Computed values

MoV2Ti2 (C2/m, #12) / r2SCAN / unscreened plasma frequency: 3.65 eV / vF,rms: 2.51 ×10⁵ m/s / ρλ: 9.94 ×10⁻¹⁶ Ω m² / plasma frequency along the direction where it is lowest: 2.76 eV / plasma frequency along the direction where it is highest: 4.72 eV / best-axis ρλ: 6.12 ×10⁻¹⁶ Ω m²
Ir2HfTiY (I-4m2, #119) / PET-OMat-S (machine-learned potential) / min. optical phonon freq. at Γ (imag. as negative): 79.17 1/cm
Mn4SiAsP2 (Pmm2, #25) / r2SCAN / elastic modulus c44: 94.8 GPa / elastic modulus c55: 52.4 GPa / elastic modulus c66: 99.4 GPa
Sn2Al3RhLa3 (P-62m, #189) / BLYP / electronic DOS in a window of about ±0.2 eV centered on the Fermi energy: 0.448 states/eV per atom
Zn2Ir3Ti2 (C2/m, #12) / r2SCAN / unscreened plasma frequency: 3.65 eV / vF,rms: 4.07 ×10⁵ m/s / ρλ: 17.0 ×10⁻¹⁶ Ω m² / plasma frequency along the direction where it is lowest: 3.42 eV / plasma frequency along the direction where it is highest: 3.83 eV / best-axis ρλ: 15.3 ×10⁻¹⁶ Ω m²
CePdGa6 (P4/mmm) / r2SCAN / spontaneous magnetization: 0.083 T / P(EF): 4 % [expt.: saturation moment per atom = 0.1375 μB (layered tetragonal, single crystal, in a saturating field, 2 K, SQUID magnetization)]
Bi2Se3O10 (C2/c, #15), H interstitial / HSE06 / (+/-) thermodynamic transition level above the valence band edge: 2.55 eV / (+/-) thermodynamic transition level below the conduction band edge: 2.44 eV
HfMgB4 (P6/mmm, #191) / r2SCAN / D_calc: 6.93 g/cm³ / decomposition energy ΔEd (compound minus competing phases): 29 meV/atom / cohesive energy Ec: 6.07 eV/atom / DOS at the Fermi level: 0.11 per eV per atom
Ti3GeO8 (C222, #21), Cl substitutional on O, site 8l at 0.25 0.46 0.75 / r²SCAN with HSE06 band edges (remark: further charges may be stable) / zero-phonon line for hole capture in charge state 0: 3.67 eV / dFC (hole capture, initial charge state 0): 0.66 eV / mean phonon energy ħω for hole capture at q = 0: 86 meV / Huang–Rhys factor (lower bound) for hole capture in the 0 charge state: 7.6 / classical barrier ΔEb for non-radiative hole capture in the 0 charge state: 3.46 eV / PL band maximum ħω_max for radiative capture of a VBM hole in charge state 0: 3.01 eV
Ge(Se0.1095S0.8905)2 (I-42d, #122), statistically disordered mixed crystal / HSE06 / calculated energy gap: 3.24 eV
Zr3Se2 (I4/mmm, #139) / HSE06 (remark: doubtful: it includes the strain energy of another functional's geometry) / ΔEf: -1.21 eV/atom
SnPd5 (Cmme, #67) / r2SCAN / average Bader volume per Pd atom: 15.7 Å³ / average Bader volume per Sn atom: 15.2 Å³
Bi2Ca2Ba2O (I4/mmm, #139) / r²SCAN+rVV10 / elastic modulus c11: 80.5 GPa / elastic modulus c12: 33.7 GPa / elastic modulus c13: 19.8 GPa / elastic modulus c33: 74.6 GPa / elastic modulus c44: 19.9 GPa / elastic modulus c66: 54.1 GPa
Ga5CuY (P4/mmm, #123) / PBEsol / electronic DOS in a window of about ±0.2 eV centered on the Fermi energy: 0.386 states/eV per atom / GH: 32.81 GPa / aggregate Young's modulus Y (VRH): 86.76 GPa / elastic stiffness constant C11: 134.6 GPa / elastic stiffness constant C12: 37.25 GPa / elastic stiffness constant C13: 66.45 GPa
trigonal MgBr2(0001)/tetragonal ZnCN2(110) heterojunction / r²SCAN+rVV10 with HSE06 band edges / valence-band offset (MgBr2 minus ZnCN2): -0.766 eV / conduction-band offset (MgBr2 minus ZnCN2): -0.227 eV
Pd5NiSe8 (F-43m, #216) / r2SCAN / rigidity modulus: 21.3 GPa / modulus of elasticity in tension: 59.6 GPa / Poisson ratio (ν): 0.40 / D_calc: 7.14 g/cm³ / K: 98.0 GPa / universal anisotropy: 0.01
Hf2Gd2O5S2 (I4/mmm, #139), at 600 K / r2SCAN / κ_lat (a axis): 4.1 W/m-K / κ_lat (b axis): 4.1 W/m-K / κL,c: 2.0 W/m-K
NaAsS2 (P2_1/c, #14), conduction electrons / HSE06+SOC / S (900 K, doping 1e+18 cm⁻³): -621 μV K⁻¹ / S (900 K, doping 1e+19 cm⁻³): -424 μV K⁻¹ / S (900 K, doping 1e+20 cm⁻³): -233 μV K⁻¹ / S (900 K, doping 1e+21 cm⁻³): -85 μV K⁻¹
Ag2PbPuCl8 (P-1) / r²SCAN+rVV10 / ΔEf: -1.44 eV/atom
Ti3HfAs4 (P3m1, #156) / r2SCAN / reflectance at 450 nm: 42 % / reflectance at 550 nm: 45 % / reflectance at 633 nm: 48 % / reflectance at 650 nm: 48 %
hexagonal Yb3Si5(10-10) grown on tetragonal La2O2Te(101) / r²SCAN+rVV10 / shortest nearest-neighbor distance across the interface: 2.28 Å / interface dipole potential step ΔV: 1.51 eV
CoNiAgF6 (C2/c, #15) / r²SCAN+U / elastic modulus c11: 114 GPa / elastic modulus c12: 64.7 GPa / elastic modulus c13: 41.2 GPa / elastic modulus c22: 118 GPa / elastic modulus c23: 40.4 GPa / elastic modulus c33: 48.0 GPa
AlZnTi2(1 1 0) surface (P4/mmm, #123), 9.9 Å film / r2SCAN / mean NN distance: 2.750 Å / separation of the film's two opposite outermost atomic planes: 7.984 Å / closest atom–atom distance: 2.712 Å
cubic diamond (C), +3.38% shear strain between [001] and [110] / GFN1-xTB (tight binding) (remark: without LO-TO splitting) / ω_max(Γ): 1354 1/cm [expt.: unstrained C (diamond, Fd-3m): highest zone-centre phonon = 1331 cm⁻¹ (Raman)]
AgPd2As (Cmcm, #63) / r2SCAN / real permittivity ε′ at 633 nm: -3.9 / imaginary permittivity ε″ at 633 nm: 17
NH4Be2BO3F2 (R3, #146), p-type conduction / r²SCAN+SOC / S (300 K, doping 1e+18 cm⁻³): 726 μV K⁻¹ / S (300 K, doping 1e+19 cm⁻³): 528 μV K⁻¹ / S (300 K, doping 1e+20 cm⁻³): 331 μV K⁻¹ / S (300 K, doping 1e+21 cm⁻³): 142 μV K⁻¹
In2LiS3Br(01-12) surface (R-3m, #166) / HSE06, as a correction to r²SCAN+rVV10 / surface ionisation energy calculated with HSE06: 6.61 eV / surface HSE06 electron affinity: 3.89 eV
W2CuDyO8(0 0 1) surface (P-1, #2), terminated by a half-occupied layer of Cu over O, from the bulk band edges / HSE06 (remark: 4f levels left out) / valence band maximum below the vacuum level: 6.93 eV
K3Ac2BiS6 (C2/m) / r²SCAN+rVV10 / zz component of the Bi electric-field-gradient tensor in its principal axis system: -3.70 ×10²¹ V/m² / Bi-site field-gradient asymmetry parameter: 0.13 / unsigned quadrupole coupling constant (QCC) of Bi: 37.8 MHz / frequency of the uppermost Bi NQR line: 6.29 MHz / zz component of the Ac electric-field-gradient tensor in its principal axis system: 14.5 ×10²¹ V/m² / Ac-site field-gradient asymmetry parameter: 0.03
Au(111) on ZrSiO4(100) (zircon structure) / r²SCAN+rVV10 (remark: this method failed a lab check: a work of adhesion's change between two substrates) / interfacial work of separation: 0.610 J m-2 / Wad (capped at 2γ_metal): 0.612 J m-2 / Young contact angle θY: 120 deg
Al6PdGe2 (P31m, #157), neutral antisite Ge on the Al sublattice (11-fold site), 27-atom cell / PBEsol / electronic DOS in a window of about ±0.4 eV centered on the Fermi energy: 0.321 states/eV per atom
AlCuGeS4 (I-4, #82), at 600 K / r2SCAN / a-axis lattice thermal conductivity of a single 100 nm grain: 2.0 W/m-K / b-axis κph within one 100 nm crystallite: 2.0 W/m-K / c-axis κph within one 100 nm crystallite: 2.8 W/m-K